DFT results

SiO₂-Al₂O₃-SrO-B₂O₃ glass (molar ratio 68.6:14.2:13:4.1) | r2SCAN+rVV10 (remark: a learned potential made the glass) | vibrational entropy S_vib at 300 K: 1.84 k_B per atom | zero-point vibrational energy (ZPVE): 98.7 meV atom⁻¹
Ti₄Ge₂CO [P3̄m1, no. 164] | DFT (r2SCAN) | E_above_hull: 135 meV atom⁻¹ | atomisation energy per atom: 5.82 eV atom⁻¹ | N(EF): 0.48 per eV per atom | γ_bare: 9.04 mJ/(mol K²) | D_calc: 5.84 g/cm³
Co₂B [I4/mcm, no. 140] | PBEsol+DMFT at 600 K with a fixed double counting | magnetic-ion contribution to the states at the poorer edge of the DMFT gap (0 if there is no gap or a wide band sets it): 0.00 % | electronic heat capacity coefficient by DMFT: 32.91 mJ/(mol K²) [measured: Sommerfeld coefficient = 13.401 mJ/(mol K²)]
La₇Pd₃ [P6₃mc, no. 186] | DFT (r2SCAN) | E_above_hull: 0.0 meV atom⁻¹ | atomisation energy per atom: 4.52 eV atom⁻¹ | N(EF): 1.04 per eV per atom | γ_bare: 24.6 mJ/(mol K²) | D_calc: 6.96 g/cm³ [measured: Sommerfeld coefficient = 50.2 mJ/(mol K²) (above 1.45 K, from the normal-state heat capacity, on a polycrystal)]
Ba₄Zn [Pm3̄m, no. 221] | DFT (r2SCAN) | E_above_hull: 72 meV atom⁻¹ | atomisation energy per atom: 1.94 eV atom⁻¹ | N(EF): 1.10 per eV per atom | γ_bare: 13.00 mJ/(mol K²) | D_calc: 3.43 g/cm³
LaMgPd₅P₂ [P4/mmm, no. 123] | DFT (r2SCAN) | E_above_hull: 3 meV atom⁻¹ | atomisation energy per atom: 4.56 eV atom⁻¹ | N(EF): 0.22 per eV per atom | γ_bare: 4.68 mJ/(mol K²) | D_calc: 8.49 g/cm³
WCu [P1̄, no. 2] | PET-MAD, harmonic, at constant volume, on a structure that the potential relaxed and DFT didn't | lattice specific heat Cv at 298 K (harmonic phonons, ML potential): 47.4 J/(mol K)
rock-salt RbI [Fm-3m] | r2SCAN+rVV10 | phonon entropy Sph(50 K): 32.0 J/(mol K) | phonon entropy Sph(100 K): 61.8 J/(mol K) | phonon entropy Sph(200 K): 95.0 J/(mol K) | phonon entropy Sph(298 K): 114.8 J/(mol K) | phonon entropy Sph(600 K): 149.4 J/(mol K) | phonon entropy Sph(1000 K): 175.0 J/(mol K) [measured: standard entropy = 118.4 J/(mol K) (B1, 298.15 K)]
Y2Al [I4/mmm] | DFT (r2SCAN) | E_above_hull: 55 meV atom⁻¹ | atomisation energy per atom: 4.22 eV atom⁻¹ | N(EF): 0.72 per eV per atom | γ_bare: 5.10 mJ/(mol K²) | D_calc: 4.19 g/cm³ [measured: Y2Al (Pnma): density = 4.344 g/cm³ (X-ray density)]
BiSbS3 [Pnma] | r2SCAN+rVV10 | heat capacity at constant volume (50 K): 44.5 J/(mol K) | heat capacity at constant volume (100 K): 81.5 J/(mol K) | heat capacity at constant volume (200 K): 109.5 J/(mol K) | heat capacity at constant volume (298 K): 117.5 J/(mol K) | heat capacity at constant volume (600 K): 123.0 J/(mol K) | heat capacity at constant volume (1000 K): 124.0 J/(mol K)
Ca2RhPd [P4/mmm] | DFT (r2SCAN) | E_above_hull: 83 meV atom⁻¹ | atomisation energy per atom: 3.90 eV atom⁻¹ | N(EF): 0.33 per eV per atom | γ_bare: 3.12 mJ/(mol K²) | D_calc: 5.89 g/cm³
Te₄₀Ge₃₄Se₂₆ glass | r2SCAN+rVV10 (remark: a learned potential made the glass) | vibrational entropy S_vib at 300 K: 5.29 k_B per atom | zero-point vibrational energy (ZPVE): 23.6 meV atom⁻¹
Ni₃Sn₂ in which Au and Zn respectively replace 6 of 12 Ni and 4 of 8 Sn atoms | DFT (r2SCAN) (remark: it fails the test of stability) | relative formation volume ΔVf/V_elements: -3.15 % | formation enthalpy ΔHf: -0.164 eV/atom | decomposition energy (compound minus competing phases): 0.066 eV/atom
Ba₂Zn₅Ga₃ [P4̄m2, no. 115] | DFT (r2SCAN) | E_above_hull: 59 meV atom⁻¹ | atomisation energy per atom: 2.32 eV atom⁻¹ | N(EF): 0.54 per eV per atom | γ_bare: 12.6 mJ/(mol K²) | D_calc: 6.15 g/cm³
Ca4TaN4 [P-1] | DFT (r2SCAN) | phonon entropy Sph(50 K): 11.7 J/(mol K) | phonon entropy Sph(100 K): 48.6 J/(mol K) | phonon entropy Sph(200 K): 130.5 J/(mol K) | phonon entropy Sph(298 K): 198.0 J/(mol K) | phonon entropy Sph(600 K): 337.5 J/(mol K) | phonon entropy Sph(1000 K): 448.2 J/(mol K)
Lu₂ZrO₅ [Cmcm, no. 63] | DFT (r2SCAN) | phonon entropy Sph(50 K): 12.0 J/(mol K) | phonon entropy Sph(100 K): 44.8 J/(mol K) | phonon entropy Sph(200 K): 112.8 J/(mol K) | phonon entropy Sph(298 K): 169.6 J/(mol K) | phonon entropy Sph(600 K): 292.0 J/(mol K) | phonon entropy Sph(1000 K): 389.6 J/(mol K)